Calculated properties

r2SCAN+rVV10 gives Na2VSe2 in P-3m1 a net magnetic moment of 0.60 μB per atom.
HSE06 with spin-orbit coupling predicts that CuSi4P3 in Pmm2 has a calculated band gap of 0.22 eV.
r²SCAN gives Cs2K3AgAs2 in R3m an electronic permittivity by r2SCAN of 5.95.
r2SCAN+rVV10 predicts that CsMgPt5P2 in P4/mmm has a formation energy of -0.73 eV per atom.
HSE06+D3 gives AgTiO2F in I2_12_12_1 a net magnetic moment of 0.00 μB per atom.
r²SCAN gives ZrBeB in I4_1md a net magnetic moment of 0.00 μB per atom.
r²SCAN gives K2CO3 in Pmmn a calculated least direct gap of 4.10 eV.
Experimentally, AgBr (Fm-3m) at ambient pressure has a bulk modulus of 40.6 GPa. PBEsol predicts that rock-salt AgBr in Fm-3m (at 6 GPa) has a bulk modulus of 83 GPa.
LDA predicts that HfMoSi in P3m1 has a formation energy of -0.14 eV per atom.
r2SCAN+rVV10 predicts that CsCo2Te2 in I4/mmm (no spin) has a volume of 24.7 Å³ per atom.
PBEsol+DMFT at 600 K, paramagnetic predicts that Al3CrO6 in R3 (double counting: following, kelvin: 600) has a paramagnet's largest lasting local moment along one axis by DMFT of 2.9 μB and a largest instantaneous local moment along one axis by DMFT of 3.07 μB.
When unstrained Mg2Si (Fm-3m) is measured, the volume is 21.22 Å³/atom (diffraction). PBE gives Mg2Si in Fm-3m (-0.75% uniaxial strain along [110]) a volume of 21.3 Å³ per atom.